Table 9. Electron affinity of some elements
Element	EA (eV)
neodymium	0.097
europium	0.12
gadolinium	0.21
terbium	0.13
dysprosium	0.015
ytterbium	unbound